According to r²SCAN+U, BaMnO2 [C2/c] has a density ρ of 5.44 g/cm³ and a formation energy with respect to competing phases of 62 meV/atom.

At the vdW-DF level, PbAu₃ [Pm3̄m, #221] shows a min. optical phonon freq. at Γ (imag. as negative) of 47.27 cm^-1.

At the PBEsol level, rubidium tetrachloroplatinate(II) [P4/mmm, #123] (constrained to the Cs₂PtCl₄ lattice) shows a min. optical phonon freq. at Γ (imag. as negative) of 44.25 cm^-1.

According to r²SCAN+rVV10, gamma-CuBr [F-43m] has a density ρ of 5.38 g/cm³, a formation energy with respect to competing phases of 52 meV/atom and an energy of cohesion of 3.11 eV/atom. When it is measured, the density is 5.169 g/cm³ (zincblende, single crystal, 300 K, X-ray density) and the cohesive energy is 557 kJ/mol, or 2.89 eV per atom (heats of formation).

At the PBE level, Ru3RhCo2Al6 [P2/m] (remark: doubtful: it includes the strain energy of another functional's geometry) shows an E_form of -0.69 eV/atom.

At the r²SCAN+U level, TiO₂H [Pmn2₁, #31] shows an E_form of -2.39 eV/atom.

According to PBEsol, zinc blende cadmium(II) telluride (uniaxial strain ε = -2% along [111]) has a V/N of 33.9 Å³ per atom. As measured, unstrained CdTe (F-43m) has a volume of 34.01 Å³/atom (diffraction).

At the PBEsol level, PtRb₂C₂ [P3̄m1, #164] ((0001) biaxial strain, ε = +3%) shows a min. optical phonon freq. at Γ (imag. as negative) of 32.06 cm^-1, a direction-averaged lattice contribution to the thermal conductivity at 300 K of 4.219 W m-1 K-1, a 300 K lattice thermal conductivity (LTC) transverse to the c axis of 0.859 W m-1 K-1, a phonon thermal conductivity along the c-axis at 300 K of 10.94 W m-1 K-1 and a direction-averaged lattice contribution to the thermal conductivity at 300 K with every element isotopically pure of 4.250 W m-1 K-1.

According to r²SCAN+U, VMn₂O₆ [Pbcn, #60] has a magnetic moment of 0.78 μB/atom.

According to r2SCAN, Be₂TaB₂ [I4/mmm, #139] has an E_form of -0.42 eV/atom.

At the r2SCAN level, Ti₂CaN₃ [Pmmn, #59] shows a density ρ of 4.20 g/cm³, a formation energy with respect to competing phases of 118 meV/atom, an energy of cohesion of 5.92 eV/atom and an electronic DOS g(E_F) of 0.32 per eV per atom.

At the PBEsol level, NbTi₃N₄ [Pm3̄m, #221] shows an average DOS within approximately ±0.2 eV of the Fermi level of 0.421 states/eV per atom, a VRH shear modulus G of 204.9 GPa, an isotropic Young's modulus in the Voigt–Reuss–Hill (VRH) scheme of 503.6 GPa, an elastic stiffness constant C11 of 715.6 GPa, an elastic stiffness constant C12 of 107.3 GPa and an elastic stiffness constant C44 of 156.5 GPa.

According to PBEsol, Nb₂BAs [P6₃/mmc, #194] has a line resistivity at 8 nm linewidth and 300 K (square cross-section) of 26.7 micro-ohm cm.

According to r²SCAN+D4, NbScSe₂I₅ [F222, #22] has a magnetic moment of 0.00 μB/atom.

According to r2SCAN, Fe₃N₂ [Pnma, #62] has a V/N of 9.0 Å³ per atom.

At the r²SCAN+U level, CsFeSiO4 [P63] shows a density ρ of 3.87 g/cm³.

At the PET-MAD-S 1.6 (machine-learned potential) level, ordered WGe₀.₅Si₀.₅ [P6̄m2, #187] shows an elastic stiffness constant C44 of 217.8 GPa, a Poisson's ratio (Voigt–Reuss–Hill average) of 0.232, a longitudinal sound speed in the polycrystalline material of 5.680 km/s, a transverse acoustic velocity v_T in polycrystalline form of 3.357 km/s and a Debye temperature from elastic constants of 445.1 K.

According to LDA, CdTi₂ [I4/mmm, #139] has a V/N of 17.0 Å³ per atom. Experiment gives it a volume of 18.36 Å³/atom (diffraction).

According to r2SCAN, ScTm₃Te₆ [Fdd2, #43] has a density ρ of 6.66 g/cm³ and a formation energy with respect to competing phases of 8 meV/atom.

According to r²SCAN+U, KMnOCl2 [I4/mcm] has a maximum on-site magnetic moment of 3.12 μ_B, a volume magnetization μ_0M of 0.00 T and an energetic preference for ferromagnetism over the lowest-lying alternative ordering of -104.7 meV per magnetic atom.

According to r2SCAN, PbPd₄Mn₃ [P4/mmm, #123] has an E_form of -0.40 eV/atom.

According to PBEsol, ordered In₀.₅Al₀.₅As₀.₇₅Sb₀.₂₅ [Pmm2, #25] has an E_form of -0.24 eV/atom.

According to r2SCAN, Ni₂UH₆ [P6/mmm, #191] has a density ρ of 8.58 g/cm³, a formation energy with respect to competing phases of -79 meV/atom, an energy of cohesion of 3.50 eV/atom and an electronic DOS g(E_F) of 0.33 per eV per atom.

According to r2SCAN, ZnNa₆O₄ [P6₃mc, #186] has an E_form of -1.46 eV/atom.

According to PBEsol, metacinnabar (mercuric sulfide) (remark: doubtful) has a directionally averaged linear coefficient of thermal expansion (CTE) at 300 K of 2.854 ppm/K and a thermodynamic Grüneisen parameter γ_th at 300 K of 0.338. Experiment gives it a linear thermal expansion coefficient of 7.7 10⁻⁶/K (zincblende, 300 K).

According to r2SCAN, Tl₃Pt₄K₂Rb [Cmmm, #65] has a density ρ of 8.85 g/cm³, an energy of cohesion of 3.30 eV/atom and an electronic DOS g(E_F) of 0.28 per eV per atom.

At the PBE level, Ag₂BaGe₂ [I4/mmm, #139] shows a density ρ of 7.04 g/cm³, a formation energy with respect to competing phases of -18 meV/atom, an energy of cohesion of 3.23 eV/atom and an electronic DOS g(E_F) of 0.37 per eV per atom.

According to r²SCAN+rVV10, In₂Zn₂N₃F [Pmc2₁, #26] has a magnetic moment of 0.00 μB/atom.

At the r2SCAN level, matlockite-type calcium bromide fluoride shows an E_form of -3.30 eV/atom.

At the r²SCAN linear response level, MnCoSi [P4/nmm] (transition: Néel) shows a θ_CW (linear response) of 346 K and a spin-wave bandwidth (linear response) of 750 meV.

According to r2SCAN, InHfPt₂ [Fm3̄m, #225] has a magnetic moment of 0.00 μB/atom.

At the PBE level, MoRuGe [F-43m] shows an E_form of -0.10 eV/atom.